Ti4Nb3Al9 (P4/mmm) by r2SCAN => energy above hull 47 meV/atom, cohesive energy 4.80 eV/atom, states at Fermi level 0.60 per eV per atom, unenhanced Sommerfeld coefficient 22.7 mJ/(mol K²), density 4.57 g/cm³
NiCo8Hf3 (R3m, No. 160) by r2SCAN => energy above hull 57 meV/atom, cohesive energy 5.34 eV/atom, states at Fermi level 0.80 per eV per atom, unenhanced Sommerfeld coefficient 22.7 mJ/(mol K²), density 11.3 g/cm³, formation energy with spin-orbit coupling -0.216 eV/atom
CaMg3Ag (Cmmm) by r2SCAN => energy above hull 12 meV/atom, cohesive energy 2.18 eV/atom, states at Fermi level 0.46 per eV per atom, unenhanced Sommerfeld coefficient 5.45 mJ/(mol K²), density 2.99 g/cm³
FeHo2C4 (Ibam, No. 72) by r2SCAN => energy above hull 0.0 meV/atom, states at Fermi level 0.03 per eV per atom, unenhanced Sommerfeld coefficient 0.49 mJ/(mol K²), density 8.16 g/cm³, net moment without 4f moments 0.00 μB per formula unit
Zn6Ag5Y3 (Immm, No. 71) by r2SCAN => energy above hull 60 meV/atom, cohesive energy 2.82 eV/atom, states at Fermi level 0.45 per eV per atom, unenhanced Sommerfeld coefficient 14.7 mJ/(mol K²), density 7.53 g/cm³
Ti4CSb2 (I4/mmm, No. 139) by r2SCAN => energy above hull 54 meV/atom, cohesive energy 5.16 eV/atom, states at Fermi level 0.77 per eV per atom, unenhanced Sommerfeld coefficient 12.67 mJ/(mol K²), density 6.03 g/cm³, formation energy with spin-orbit coupling -0.664 eV/atom
CrRuAs (P-62m) by r2SCAN => energy above hull 30 meV/atom, cohesive energy 4.49 eV/atom, states at Fermi level 0.50 per eV per atom, unenhanced Sommerfeld coefficient 3.57 mJ/(mol K²), density 8.57 g/cm³
InCuNi4 (F-43m, No. 216) by r2SCAN => energy above hull 124 meV/atom, cohesive energy 4.10 eV/atom, states at Fermi level 0.86 per eV per atom, unenhanced Sommerfeld coefficient 12.18 mJ/(mol K²), density 9.21 g/cm³
K2Ta3WO12 (R-3m) by r2SCAN => energy above hull 96 meV/atom, cohesive energy 6.43 eV/atom, states at Fermi level 0.38 per eV per atom, unenhanced Sommerfeld coefficient 16.0 mJ/(mol K²), density 5.87 g/cm³, formation energy with spin-orbit coupling -2.671 eV/atom
MnNbAs2 (Pnma, No. 62) by r2SCAN => energy above hull 62 meV/atom, cohesive energy 4.41 eV/atom, states at Fermi level 0.26 per eV per atom, unenhanced Sommerfeld coefficient 2.44 mJ/(mol K²), density 7.41 g/cm³
Bi3Pd4Ba2Sb (P-4m2, No. 115) by r2SCAN+rVV10 => energy above hull 22 meV/atom, cohesive energy 4.00 eV/atom, states at Fermi level 0.50 per eV per atom, unenhanced Sommerfeld coefficient 11.7 mJ/(mol K²), density 9.39 g/cm³, formation energy with spin-orbit coupling -0.707 eV/atom
Sn2InPd2RhY3 (Amm2, No. 38) by r2SCAN => energy above hull 1 meV/atom, cohesive energy 4.84 eV/atom, states at Fermi level 0.47 per eV per atom, unenhanced Sommerfeld coefficient 9.99 mJ/(mol K²), density 8.04 g/cm³, formation energy with spin-orbit coupling -0.955 eV/atom
La3PSe2 (C2/c) by r2SCAN+rVV10 => energy above hull 6 meV/atom, cohesive energy 5.79 eV/atom, states at Fermi level 0.41 per eV per atom, unenhanced Sommerfeld coefficient 5.88 mJ/(mol K²), density 6.00 g/cm³
AlCuPtPd (F-43m, No. 216) by r2SCAN => energy above hull 6 meV/atom, cohesive energy 5.01 eV/atom, states at Fermi level 0.37 per eV per atom, unenhanced Sommerfeld coefficient 3.48 mJ/(mol K²), density 11.91 g/cm³, formation energy with spin-orbit coupling -0.677 eV/atom
Sn4Ir2Ba (Pnma, No. 62) by r2SCAN => energy above hull 44 meV/atom, cohesive energy 4.64 eV/atom, states at Fermi level 0.31 per eV per atom, unenhanced Sommerfeld coefficient 5.11 mJ/(mol K²), density 10.42 g/cm³, formation energy with spin-orbit coupling -0.441 eV/atom
Gd2Co3Si5 (Ibam) by r2SCAN => energy above hull 6 meV/atom, cohesive energy 5.24 eV/atom, states at Fermi level 0.49 per eV per atom, unenhanced Sommerfeld coefficient 11.6 mJ/(mol K²), density 7.06 g/cm³
Zn2Ag4Mg5 (P-1, No. 2) by r2SCAN => energy above hull 71 meV/atom, cohesive energy 2.22 eV/atom, states at Fermi level 0.26 per eV per atom, unenhanced Sommerfeld coefficient 6.7 mJ/(mol K²), density 5.82 g/cm³
Ga16Ir3La4 (P4/mmm, No. 123) by r2SCAN => energy above hull 22 meV/atom, cohesive energy 4.26 eV/atom, states at Fermi level 0.16 per eV per atom, unenhanced Sommerfeld coefficient 9.0 mJ/(mol K²), density 8.33 g/cm³, formation energy with spin-orbit coupling -0.668 eV/atom
pyrite iridium ditelluride (IrTe2) by r2SCAN => energy above hull 98 meV/atom, cohesive energy 4.14 eV/atom, states at Fermi level 0.78 per eV per atom, unenhanced Sommerfeld coefficient 5.52 mJ/(mol K²), density 10.81 g/cm³, formation energy with spin-orbit coupling -0.222 eV/atom; vs observed: IrTe2 (C2/m): Sommerfeld coefficient 1.8 mJ/(mol K²) (at low temperatures, from the heat capacity, on a polycrystal); IrTe2 (P-3m1): density 10.3 g/cm³ (X-ray density)
RaFe2P2 (I4/mmm) by r2SCAN => energy above hull 0.0 meV/atom, cohesive energy 4.25 eV/atom, states at Fermi level 0.10 per eV per atom, unenhanced Sommerfeld coefficient 1.20 mJ/(mol K²), density 6.56 g/cm³, formation energy with spin-orbit coupling -0.739 eV/atom
Be5Co (F-43m, No. 216) by r2SCAN => energy above hull 10 meV/atom, cohesive energy 4.10 eV/atom, states at Fermi level 0.42 per eV per atom, unenhanced Sommerfeld coefficient 6.00 mJ/(mol K²), density 3.61 g/cm³; vs observed: Be5Co (phase not stated): density 3.446 g/cm³ (X-ray density)
AlIrHf (P-62m, No. 189) by r2SCAN => energy above hull 19 meV/atom, cohesive energy 6.69 eV/atom, states at Fermi level 0.44 per eV per atom, unenhanced Sommerfeld coefficient 3.12 mJ/(mol K²), density 12.94 g/cm³, formation energy with spin-orbit coupling -1.001 eV/atom
CsCl-type LiAg (Pm-3m) by r2SCAN => energy above hull 11 meV/atom, cohesive energy 2.38 eV/atom, states at Fermi level 0.28 per eV per atom, unenhanced Sommerfeld coefficient 1.30 mJ/(mol K²), density 6.14 g/cm³; vs observed: density 5.99 g/cm³ (CsCl type)
Sc2ZrCo5B2 (P4/mbm) by r2SCAN => energy above hull 66 meV/atom, cohesive energy 5.39 eV/atom, states at Fermi level 0.21 per eV per atom, unenhanced Sommerfeld coefficient 4.9 mJ/(mol K²), density 6.83 g/cm³
C15 Fe2Lu by r2SCAN => energy above hull 5 meV/atom, cohesive energy 4.61 eV/atom, states at Fermi level 1.01 per eV per atom, unenhanced Sommerfeld coefficient 7.17 mJ/(mol K²), density 10.14 g/cm³
AlMg5 (P-62m, No. 189) by r2SCAN => energy above hull 28 meV/atom, cohesive energy 2.00 eV/atom, states at Fermi level 0.45 per eV per atom, unenhanced Sommerfeld coefficient 6.36 mJ/(mol K²), density 1.93 g/cm³
ScTiZn6 (P-6m2) by r2SCAN => energy above hull 39 meV/atom, cohesive energy 2.46 eV/atom, states at Fermi level 0.37 per eV per atom, unenhanced Sommerfeld coefficient 7.04 mJ/(mol K²), density 6.63 g/cm³
BiPd2Sr (Pna2_1, No. 33) by r2SCAN => energy above hull 0.0 meV/atom, cohesive energy 3.75 eV/atom, states at Fermi level 0.27 per eV per atom, unenhanced Sommerfeld coefficient 2.52 mJ/(mol K²), density 8.98 g/cm³, formation energy with spin-orbit coupling -0.647 eV/atom
FeMn (C2/m, No. 12) by r2SCAN => energy above hull 156 meV/atom, cohesive energy 3.79 eV/atom, states at Fermi level 0.60 per eV per atom, unenhanced Sommerfeld coefficient 2.84 mJ/(mol K²), density 7.02 g/cm³
dinickel boride (Ni2B) (I4/mcm, No. 140) by r2SCAN => energy above hull 0.0 meV/atom, cohesive energy 5.45 eV/atom, states at Fermi level 0.57 per eV per atom, unenhanced Sommerfeld coefficient 4.05 mJ/(mol K²), density 8.32 g/cm³; vs observed: density 7.9 g/cm³ (298 K)
BiAsSe (C2/m, No. 12) by r2SCAN+rVV10 => energy above hull 86 meV/atom, cohesive energy 2.94 eV/atom, states at Fermi level 0.011 per eV per atom, unenhanced Sommerfeld coefficient 0.09 mJ/(mol K²), density 7.30 g/cm³, formation energy with spin-orbit coupling -0.115 eV/atom
La8Si5As (I-4, No. 82) by r2SCAN => energy above hull 2 meV/atom, cohesive energy 5.02 eV/atom, states at Fermi level 0.81 per eV per atom, unenhanced Sommerfeld coefficient 26.9 mJ/(mol K²), density 5.43 g/cm³